DFT results

harmonic phonons in HSE06 (as a correction to r2SCAN's) predicts that Ta2Os4ZnSn (P4/mmm, tetragonal) (element: Sn) has a HSE06 ratio of the top to the bottom of the first phonon gap (1 if gapless) of 1, a vibrational zero-point energy (ZPE) with the HSE06 hybrid functional of 29.7 meV/atom, a vibrational contribution to the entropy at T = 298 K at the HSE06 level of 265.6 J/(mol K), a CV (298 K, harmonic, HSE06) of 189.6 J/(mol K), an average vibrational frequency of Sn (HSE06) of 186 cm^-1 and a ⟨F⟩_Sn (HSE06) of 260 N/m.
PBEsol+DMFT gives Rh4Ni3Sn (I4/mmm) a Sommerfeld coefficient of 43.632 mJ/(mol K²).
r2SCAN, quasi-harmonic to first order, at constant pressure, with the electrons' part, if any gives MgAu3Al5 (Imm2) a r2SCAN isobaric heat capacity at 300 K of 212.4 J/(mol K).
PBEsol+DMFT predicts that Ta5Fe (P4/mmm, tetragonal) (biaxial ε∥ = +1.2%, (100) plane) has a Sommerfeld coefficient of 15.600 mJ/(mol K²).
PBEsol+DMFT gives Ru4SnN2O (P-6m2, hexagonal) a Sommerfeld coefficient of 19.160 mJ/(mol K²).
r2SCAN+U gives AgCuCrF6 (C2/c, monoclinic) a 50 K vibrational entropy of 28.8 J/(mol K), a 100 K vibrational entropy of 79.2 J/(mol K), a 200 K vibrational entropy of 170.1 J/(mol K), a 298 K vibrational entropy of 240.3 J/(mol K), a 600 K vibrational entropy of 383.4 J/(mol K) and a 1000 K vibrational entropy of 495.0 J/(mol K).
r²SCAN predicts that In3Ga8Sn (R3m, rhombohedral) has a convex hull distance ΔE_hull of 156 meV/atom, an E_coh per atom of 2.61 eV atom⁻¹, a density of states at the Fermi level of 0.45 per eV per atom, a Sommerfeld parameter γ from the bare DOS at EF of 12.8 mJ/(mol K²), a theoretical density of 6.65 g/cm³ and an E_form (SOC) of 0.158 eV atom⁻¹.
r²SCAN predicts that NaTl3Cu4Te2O12 (C2/m) has a 50 K vibrational entropy of 97 J/(mol K), a 100 K vibrational entropy of 216 J/(mol K), a 200 K vibrational entropy of 418 J/(mol K), a 298 K vibrational entropy of 579 J/(mol K), a 600 K vibrational entropy of 920 J/(mol K) and a 1000 K vibrational entropy of 1188 J/(mol K).
PBEsol+DMFT gives orthorhombic MnAl6 a Sommerfeld coefficient of 5.502 mJ/(mol K²).
r²SCAN predicts that TiTa5C4 (C2/m, monoclinic) has a convex hull distance ΔE_hull of 77 meV/atom, an E_coh per atom of 8.20 eV atom⁻¹, a density of states at the Fermi level of 0.30 per eV per atom, a Sommerfeld parameter γ from the bare DOS at EF of 7.0 mJ/(mol K²), a theoretical density of 13.15 g/cm³ and an E_form (SOC) of -0.711 eV atom⁻¹.
r²SCAN gives Y2ScRhGa3Si2 (Amm2) a convex hull distance ΔE_hull of 72 meV/atom, an E_coh per atom of 4.79 eV atom⁻¹, a density of states at the Fermi level of 0.24 per eV per atom, a Sommerfeld parameter γ from the bare DOS at EF of 5.13 mJ/(mol K²) and a theoretical density of 5.96 g/cm³.
PBEsol+DMFT gives NbZn2Al (P4/mmm, tetragonal) a Sommerfeld coefficient of 2.396 mJ/(mol K²).
PBEsol+DMFT predicts that PdNi2Ga (P4/mmm, tetragonal) (+1.6% biaxial strain parallel to (110), zero out-of-plane strain) has a Sommerfeld coefficient of 28.544 mJ/(mol K²).
r²SCAN predicts that CaAu6Ga4 (P-6, hexagonal) has a convex hull distance ΔE_hull of 55 meV/atom, an E_coh per atom of 3.43 eV atom⁻¹, a density of states at the Fermi level of 0.26 per eV per atom, a Sommerfeld parameter γ from the bare DOS at EF of 6.6 mJ/(mol K²), a theoretical density of 11.3 g/cm³ and an E_form (SOC) of -0.357 eV atom⁻¹.
As measured, Si (Fd-3m) has a heat capacity of 20 J/(mol K) (300 K). r²SCAN gives Si (Ia-3) a heat capacity at 50 K and constant volume of 2.6 J/(mol K), a heat capacity at 100 K and constant volume of 8.1 J/(mol K), a heat capacity at 200 K and constant volume of 16.4 J/(mol K), a heat capacity at 298 K and constant volume of 20.3 J/(mol K), a heat capacity at 600 K and constant volume of 23.6 J/(mol K) and a heat capacity at 1000 K and constant volume of 24.4 J/(mol K).
r2SCAN, harmonic gives LaYTe3 (Cmcm, orthorhombic) a lattice vibrational entropy (r2SCAN, T = 298 K) of 229.0 J/(mol K), a highest zone-centre mode frequency from r²SCAN, neglecting LO–TO splitting of 181 cm^-1, a softest unstable phonon frequency calculated with the r2SCAN functional (negative, or 0 if there is none) of 0 cm^-1, a min ω_opt(Γ) (r2SCAN, < 0 if imaginary) of 44 cm^-1, a mode-averaged phonon frequency ω_avg from the r2SCAN meta-GGA of 100 cm^-1 and a zero-point vibrational energy (ZPVE) from the r2SCAN meta-GGA of 18.7 meV/atom.